DFT results

Calculations on CsReO4 in I41/a with r²SCANh (remark: without LO-TO splitting) yield an ω_max(Γ) of 1021 cm⁻¹.

With PET-OMat-S (machine-learned potential), we obtain for δ′-niobium(III) nitride (+3% uniaxial strain along [11-20]) a volume of 11.1 Å3/atom. When unstrained NbN (P63/mmc) is measured, the volume is 10.55 Å³/atom (diffraction).

Calculations on K2FePuO6 in Fm-3m with r²SCAN+U yield an average net Bader charge per K atom of 0.84 e, an average net Bader charge per Fe atom of 1.96 e, an average net Bader charge per Pu atom of 2.72 e and an average net Bader charge per O atom of -1.06 e.

Calculations on HfSnS4 in P-3m1 (on the lattice of HfTiS4) with r²SCAN+D3(BJ) yield a ⟨dNN⟩ of 2.521 angstrom and an average distance from the Sn site to its 6 nearest neighbors of 2.529 angstrom.

With r2SCAN, we obtain for brown phase BaNd2CuO5 (at 300 K) a κL of 3.8 W m-1 K-1, an isotopically pure lattice thermal conductivity of 3.8 W m-1 K-1, a κL at 100 nm grain size of 2.9 W m-1 K-1, a phonon thermal diffusivity of 1.6 mm²/s, a constant-volume heat capacity of 2.41 MJ/(m³ K) and a heat-capacity-weighted mean anharmonic linewidth relative to frequency (%) of 2.6.

Calculations on the In(001) (I4/mmm)/TaN(100) (Fm-3m) interface with r²SCAN+rVV10 yield a work of separation W_sep of 1.22 J/m^2, a shortest interatomic distance across the interface of 2.91 angstrom and a Φ(film) − Φ(substrate) of 0.961 eV.

Calculations on CaNiPt3O8 in R-3m with r²SCAN+U yield an electron effective mass m* of 2.00 m_0.

Calculations on BaNi2Zn in R-3m with r2SCAN yield a resistivity × MFP, worst axis of 36.8 ×10⁻¹⁶ Ω m².

With r²SCAN + spin-orbit coupling, we obtain for electrons in ZnSb2F8 in C2/m a peak τ-scaled power factor σS²/τ at 300 K of 16 ×10¹⁰ W/(m K² s), a peak τ-scaled power factor σS²/τ at 600 K of 39 ×10¹⁰ W/(m K² s) and a peak τ-scaled power factor σS²/τ at 900 K of 51 ×10¹⁰ W/(m K² s).

Calculations on TaMoSi2C4 in P3m1 (at 4 GPa) with PBEsol yield a near-Fermi-level density of states (DOS, window half-width ≈ 0.2 eV) of 0.417 states/eV per atom.

With r2SCAN, we obtain for CaZn2Ge2 in C2/m a L* of 79, an a* coordinate in CIELAB color space of 1, a color parameter b* of -1 and a C* (CIELAB color) of 1.

Calculations on ZrTaPt4 in C2/m with r2SCAN yield a density of states at the Fermi energy of 0.28 per eV per atom.

With r²SCAN + spin-orbit coupling, we obtain for electrons in ZnCN2 (zinc carbodiimide) in I-42d a S at carrier concentration 1e+18 cm⁻³ and T = 600 K of -550 uV/K, a S at carrier concentration 1e+19 cm⁻³ and T = 600 K of -353 uV/K, a S at carrier concentration 1e+20 cm⁻³ and T = 600 K of -168 uV/K and a S at carrier concentration 1e+21 cm⁻³ and T = 600 K of -52 uV/K.

With r²SCAN+U, we obtain for Ca2MnTaO6 in P-1 a Weiss temperature of -25 K.

Calculations on Ag4Sn3Se8 in R-3m with HSE06 yield a near-Fermi-level density of states (DOS, window half-width ≈ 0.4 eV) of 0.120 states/eV per atom.

Calculations on Sn7Si3C4 in R3m with PET-MAD-S 1.6 (machine-learned potential) (remark: without LO-TO splitting) yield an ω_max(Γ) of 1065 cm⁻¹.

Calculations on the (0 0 1) facet of ZrRh4Zn2Ga in P4/mmm (terminated by 2 Rh, with ZrZn beneath) with r2SCAN yield an E_vac − EF of 4.31 eV.

With r²SCAN+rVV10, we obtain for the ZrSiS(001) (P4/nmm)/Sb2Te3(0001) (R-3m) interface (remark: this method failed a lab check: work of separation) a work of separation W_sep of 0.34 J/m^2.

With r²SCAN+U, we obtain for Ba3Al2MoO8 in P-3m1 an average spin moment ms per Mo site including the moments it induces of 2 μB.

With HSE06, we obtain for CuRhTe4 in P2/m a calculated energy gap including spin-orbit interaction of 0.00 eV.

With r²SCAN + spin-orbit coupling, we obtain for Mn2CrGe in F-43m a chromium orbital moment m_orb for S ∥ a of -0.017 μB.

With r2SCAN, we obtain for Cu5In2S7 in C2 a Cu 3d projected DOS at the Fermi level (states/eV per Cu atom) of 0.70, an In 5s projected DOS at the Fermi level (states/eV per In atom) of 0.015, an In 5p projected DOS at the Fermi level (states/eV per In atom) of 0.054 and a S 3p projected DOS at the Fermi level (states/eV per S atom) of 0.60.

With HSE06 + spin-orbit coupling, we obtain for Ga4Sb3As in I-42m a Seebeck tensor component Saa at 600 K without doping of -339 uV/K, a Seebeck tensor component Saa at 900 K without doping of -242 uV/K, a Seebeck coefficient Sc of the undoped material at 600 K of -297 uV/K and a Seebeck coefficient Sc of the undoped material at 900 K of -193 uV/K.

With r²SCAN+rVV10 shifted to the HSE06 gap, we obtain for GeSiCl in P-3m1 a RI at 589 nm (polarization ⊥ c) of 3.14 and a nc(589 nm) of 2.57.